First-principles data

Ba2Pb in P4/nmm; PBE; ρ: 5.66 g cm⁻³; formation energy ΔEcp relative to the most competing phases: 71 meV/atom; energy of cohesion: 2.72 eV/atom; DOS at EF: 0.24 per eV per atom
Ca2ZnN2 in I4/mmm, +1.6% biaxial strain in the (001) plane; PBEsol; calculated minimum vertical band gap: 1.062 eV [experimental value: unstrained Ca2ZnN2 (crystalline Ca2ZnN2, I4/mmm): smallest direct gap 1.9 eV (powder)]
MgHfNb2N4 in P-3m1; r2SCAN; magnetization M: 0.00 Bohr magnetons per atom
MgCl2 in Pa-3; vdW-DF-cx; ρ: 2.61 g cm⁻³; formation energy ΔEcp relative to the most competing phases: 94 meV/atom [experimental value: MgCl2 (R-3m): density 2.325 g/cm³ (298 K)]
Li4AgI in R-3m; r²SCAN+rVV10; V/N: 20.5 A^3/atom
MnCrF3 in Pm-3m; r²SCAN+U; magnetization M: 0.00 Bohr magnetons per atom
RbNbS3 in P63mc; r²SCAN+rVV10; magnetization M: 0.00 Bohr magnetons per atom
PtTiO4 in Cmmm; HSE06; calculated electronic band gap: 1.34 eV
rock-salt RbBr in Fm-3m; PBEsol; modulus of rigidity (Hill average): 6.95 GPa; Hill Young's modulus EH: 17.88 GPa; C11: 33.48 GPa; C12: 4.16 GPa; C44: 4.00 GPa; isotropic Poisson ratio (VRH): 0.286 [experimental value: shear modulus 6.46 GPa (rock salt, single crystal, 295 K, Hill average of single-crystal constants, ultrasonic pulse), Young's modulus 16.71 GPa (NaCl structure, polycrystal, 298 K, Voigt-Reuss-Hill average of single-crystal constants, from single-crystal elastic constants), C11 31.7 GPa (rock-salt, single crystal, 300 K), C12 4.74 GPa (4.2 K), C44 3.8 GPa (295 K), Poisson's ratio 0.298 (isotropic average of measured elastic constants)]
zinc-blende BAs, at 10 GPa; PBE; calculated electronic band gap: 1.16 eV [experimental value: BAs (cubic (zinc blende), F-43m) at ambient pressure: band gap 1.82 eV (single crystal, 300 K, UV-visible absorption)]
MoRuCo2 in P4/mmm; PBEsol; formation energy per atom: -0.02 eV/atom
hydroxylborite (Mg3(BO3)(OH)3); diffusion Monte Carlo on cohesion (with LDA's fixed nodes); DMC cohesive energy: 4.94 eV/atom
ordered KTe0.5S1.5 in Cc; HSEsol; formation energy per atom: -0.80 eV/atom
ScInYN3 in P3m1; SevenNet-0 (machine-learned potential) (remark: without LO-TO splitting); highest optical phonon frequency at Γ: 517 cm^-1
NaRuBr3 in R-3; r²SCAN+rVV10; formation energy per atom: -0.79 eV/atom
KZnSb in P63/mmc; optB86b-vdW; ρ: 4.08 g cm⁻³; formation energy ΔEcp relative to the most competing phases: -84 meV/atom